Be3ZnSe4 (P-43m) | r²SCAN+D3(BJ) | cell volume per atom 18.2 Å³/atom
hexagonal ScPtP (P-62m) | DFT-r2SCAN | cell volume per atom 15.9 Å³/atom
monoclinic Cs2GeB4S9 (C2) | r²SCAN+rVV10 | cell volume per atom 24.7 Å³/atom
monoclinic C13H10N4Te5 (C2), (010) in-plane biaxial strain of +0.75% | PET-OMAD-S+D3(BJ) (machine-learned potential) (remark: doubtful: it relaxed to a cell whose proportions differ from the given one's by over 8%) | cell volume per atom 13.8 Å³/atom
monoclinic disodium trititanate (P2_1/m) | DFT-r2SCAN | cell volume per atom 12.1 Å³/atom; vs observed: volume = 12.16 Å³/atom (diffraction)
rhombohedral Co3Se8 (R-3) | DFT-r2SCAN | cell volume per atom 18.1 Å³/atom
Sc2VRe3 (R-3m), no spin | DFT-r2SCAN | cell volume per atom 16.9 Å³/atom
orthorhombic ZnPt2In (Pmm2) | rMS-RPBEl | cell volume per atom 16.0 Å³/atom
orthorhombic Ta3Nb3W4Mo4 (Amm2), Amm2 atomic arrangement with 50% mixed pairs | DFT-PBEsol | cell volume per atom 16.3 Å³/atom
tetragonal NiCoGe (I4mm) | DFT (LDA) | cell volume per atom 11.0 Å³/atom
cubic RhPt3 (Pm-3m), (001) in-plane biaxial strain of +2.4% | DFT-r2SCAN | cell volume per atom 15.1 Å³/atom
C15H13FN2O3 (P-1) | r²SCAN+rVV10 | cell volume per atom 9.0 Å³/atom
TaNbAu6Zn4 (P4/mmm) | DFT-PBEsol | cell volume per atom 15.9 Å³/atom
Li3ZrV2Se6 (C2/m) | DFT-r2SCAN | cell volume per atom 19.5 Å³/atom
monoclinic Y2Pd2Ga3 (C2/m) | DFT-r2SCAN | cell volume per atom 18.9 Å³/atom
monoclinic iron(III) arsenate | DFT-r2SCAN | cell volume per atom 12.5 Å³/atom; vs observed: volume = 12.36 Å³/atom (diffraction)